barium silver fluoride (BaAgF4) (I4/mcm); DFT-r2SCAN; net magnetization 0.00 μB per atom
2H-zinc monoselenide, (11-20) facet, 6.0 Å film; HSE06@PBE; calculated E_g 3.33 eV [experiment: bulk ZnSe (wurtzite, P63mc): band gap 2.8 eV (300 K, direct)]
HNiS2 (Cmcm); PET-OMat-S (machine-learned potential); lowest zone-center optical phonon frequency (negative if imaginary) -929.8 1/cm
galena (lead monosulfide) (Fm-3m), +1.2% biaxial strain in the (001) plane; DFT-PBEsol; lowest zone-center optical phonon frequency (negative if imaginary) 41.90 1/cm
CdS (P63/mmc); PET-MAD-S 1.6 (machine-learned potential); mean atomic volume 20.5 Å³/atom [experiment: CdS (F-43m): volume 24.81 Å³/atom (diffraction)]
titanium ruthenium iridium oxide (TiRuIrO6) (P42nm); DFT-r2SCAN; maximum on-site magnetic moment 0.88 Bohr magnetons; magnetization 0.12 T; magnitude of the spin polarisation of the Fermi-level density of states 21 %; FM stabilisation energy against the most favourable competing order 57 meV per magnetic atom
Ge2SSe3Sn2 (Pm), +1.6% biaxial strain in the (001) plane; PBE0 (remark: doubtful: the k-points may have missed a band edge, or a crossing of bands); calculated E_g 1.77 eV
titanium tantalum boride (Ti2TaB4) (Imm2); DFT-r2SCAN; line resistivity at 8 nm linewidth and 300 K (square cross-section, r2SCAN) 15.3 μΩ cm